We ran PBEsol on ordered Mg<sub>0.2</sub>Hg<sub>0.4</sub>Zn<sub>0.4</sub>S in I-4m2 (remark: doubtful) and found that its mean electronic relative permittivity is 7.310 and its long-wavelength refractive index (mean over directions) is 2.704.
As measured, SiC (6H, P63mc) has a refractive index of 2.647 (at 589 nm, in the basal plane) and a refractive index of 2.68 (at 620 nm, along c, 293 K). When 33R-SiC in R3m is calculated with r2SCAN, the refractive indices for light polarised (across c) is 2.558 and the refractive indices for light polarised (along c) is 2.598.
We ran r2SCAN on Sc<sub>3</sub>Te<sub>2</sub>Se in C2/m and found that its theoretical band gap with spin-orbit coupling is 0.00 eV.
In experiments on YBa2Cu3O6 (P4/mmm), the volume is 14.75 Å³/atom (diffraction). When tetragonal YBa2Cu3O6 in P4/mmm is calculated with PBEsol, the volume is 14 Å³ per atom.
We ran TM on HfNi2Si2 in I4/mmm and found that its energy of formation is -0.9 eV per atom.
We ran r2SCAN on amorphous Si<sub>0.82</sub>Al<sub>0.09</sub>Sr<sub>0.09</sub>O<sub>1.86</sub> (remark: a learned potential made the glass) and found that its static dielectric constant is 5.057.
When Ta(110) (Im-3m) on BaSrTi<sub>2</sub>O<sub>6</sub>(100) (I4mm) [perovskite (110)] is calculated with r2SCAN+rVV10 with HSE06 band edges (remark: this method failed a lab check: a barrier's change between two metals on one substrate), the electron barrier is 0.0478 eV and the hole barrier is 3.26 eV.
When Zr<sub>3</sub>Ni in Pnma is calculated with r2SCAN, the reflectance (450 nm) is 54 %, the reflectance (550 nm) is 57 %, the reflectance (633 nm) is 58 % and the reflectance (650 nm) is 58 %.
We ran MACE-MPA-0 (machine-learned potential) on Pd<sub>2</sub>AgSn in P4/mmm and found that its energy of formation is -0.4 eV per atom.
When C<sub>12</sub>H<sub>9</sub>ClN<sub>2</sub>O<sub>4</sub> in P-1 is calculated with r2SCAN+rVV10 shifted to the HSE06 gap, the refractive index at long wavelengths is 1.89, the electronic permittivity is 3.57, the refractive index at 589 nm is 1.98, the birefringence at long wavelengths is 0.593, the birefringence at 589 nm is 0.729 and the Abbe number is 12.
When CaFe<sub>2</sub>SnO<sub>6</sub> in R3 is calculated with r2SCAN+U, the mean electron mass is 3.40 electron masses.
We ran r2SCAN+rVV10 on the Ta(110) (Im-3m)/InN(0001)A (P6<sub>3</sub>mc) interface, lattice match 2 and found that its shortest distance across is 2.03 Å and its interface dipole is 0.123 eV.
When Ca<sub>3</sub>PCl<sub>3</sub> in Pm-3m (evaluated at temperature T = 300 K) is calculated with r2SCAN+rVV10, the median free path (heat carriers) is 10 nm, the median speed (heat carriers) is 3.0 km/s and the median lifetime (heat carriers) is 4.6 ps.
We ran HSE06 on KGdMgTe<sub>3</sub> in Cmcm and found that its theoretical least direct gap is 2.40 eV and its theoretical band gap with spin-orbit coupling is 1.99 eV.
We ran HSE06+D3(BJ) on W<sub>2</sub>NbS<sub>5</sub>Te in P3m1 and found that its bulk modulus is 74 GPa.
When Ti<sub>3</sub>MoC<sub>4</sub> in I4/mmm is calculated with r2SCAN, the nearest neighbours (Ti–C) is 2.14 Å and the nearest neighbours (Mo–C) is 2.16 Å.
We ran r2SCAN + spin-orbit coupling on SrGa<sub>2</sub>As<sub>2</sub> in P2/m (remark: The undoped crystal's own electrons and holes change the coefficient by 10 μV/K or more up to 10¹⁹ per cm³ at 900 K, and the second set's often at heavier doping and lower temperature too. Those values hang on the gap, and on giving electrons and holes the same relaxation time. r2SCAN usually makes a gap too narrow. HSE06 gives these bands a gap of 0.83 eV) and found that its undoped conductivity over relaxation time (best conducting, 300 K) is 1.6e-05 ×10¹⁸ per Ω m s, its undoped conductivity over relaxation time (best conducting, 600 K) is 0.014 ×10¹⁸ per Ω m s, its undoped conductivity over relaxation time (best conducting, 900 K) is 0.17 ×10¹⁸ per Ω m s, its undoped conductivity over relaxation time (second, 300 K) is 1.5e-05 ×10¹⁸ per Ω m s, its undoped conductivity over relaxation time (second, 600 K) is 0.012 ×10¹⁸ per Ω m s and its undoped conductivity over relaxation time (second, 900 K) is 0.14 ×10¹⁸ per Ω m s.
When amorphous P<sub>0.13</sub>Te<sub>0.65</sub>Se<sub>0.22</sub> is calculated with r2SCAN with HSE06's shift (remark: a learned potential made the glass), the refractive index at 1550 nm is 4.397.
We ran HISS on Nb<sub>2</sub>In in I4/mmm and found that its density of states within about 0.2 eV of the Fermi level is 0.497 states/eV per atom and its mean Fermi velocity is 5.195 10⁵ m/s.
We ran RPA@r2SCAN on V2Al in Fmmm (remark: doubtful: it includes the strain energy of another functional's geometry) and found that its energy of formation is -0.1 eV per atom.
When hexagonal TaB<sub>2</sub> is calculated with r2SCAN (remark: without LO-TO splitting), the top optical phonon is 808 cm⁻¹.
When LiSc<sub>2</sub>SnO in P4/mmm is calculated with r2SCAN, the states at the Fermi level is 0.36 per eV per atom.
We ran r2SCAN on VOs2 in I41/amd and found that its bulk modulus is 334 GPa.
We ran HSE06 + spin-orbit coupling on ullmannite-type BiIrTe and found that its undoped Seebeck coefficient with scattering by density of states (600 K) is 521 μV/K and its undoped Seebeck coefficient with scattering by density of states (900 K) is 329 μV/K.